compound & method & value [kJ/mol] \\
\hline
TiO2 (Pbca): Enthalpy of brookite (Pbca) above rutile, H(brookite) minus H(rutile) per mole of TiO2, by differential thermal analysis, uncertainty 0.31; positive means heat is released when brookite changes to rutile & experiment & 0.42 \\
BN (P63mc, powder, 1380 K): Enthalpy of the transformation from wurtzite BN to graphite-like hexagonal BN (P63/mmc) at 1380 K, H(hexagonal) minus H(wurtzite); positive means heat is absorbed; uncertainty 2 kJ/mol & experiment & 14 \\
LaNbO4 (C2/c, powder, 298 K): Enthalpy of formation from the binary oxides (La2O3, Nb2O5, Sb2O5) at 25 °C per mole of monoclinic LaNb1-xSbxO4, mean over x = 0.05 to 0.25, which agree within error (negative is exothermic; ±0.8) & experiment & -132 \\
TiO2 (I41/amd, powder): Enthalpy of bulk brookite (Pbca) minus that of bulk rutile, per mole of TiO2, uncertainty 0.38 kJ/mol; positive means brookite lies above rutile. Anatase lies 2.61 kJ/mol above rutile, so brookite lies below anatase & experiment & 0.71 \\
Ag (Fm-3m, film): Enthalpy of mixing of the metastable fcc Ag-Ni solid solution with 9.6 at.% Ni, per mole of alloy atoms, relative to separate Ag and Ni (positive means mixing costs energy) & experiment & 4.6 \\
ZrSiO4 (I41/amd): Arrhenius activation energy (positive barrier, ±11 kJ/mol) for diffusion of trace Li in zircon normal to the c axis, 703-1151 °C at 1 atm; diffusion along c is similar. The site Li occupies was not determined & experiment & 275 \\
Hf (P63/mmc, 2054 K): Enthalpy of the hcp to bcc transition of Hf, H(bcc) minus H(hcp), at the transition temperature (about 2054 K) and ambient pressure; positive means bcc lies higher (uncertainty 0.2 kJ/mol) & experiment & 5.91 \\
Ti (P63/mmc): Activation energy for diffusion of dilute Co (60Co tracer) perpendicular to the c axis in single-crystal hcp Ti, from an Arrhenius fit over 871-1135 K, per mole of Co (positive barrier; an interstitial-type mechanism is suggested; not a mixing enthalpy) & experiment & 126.1 \\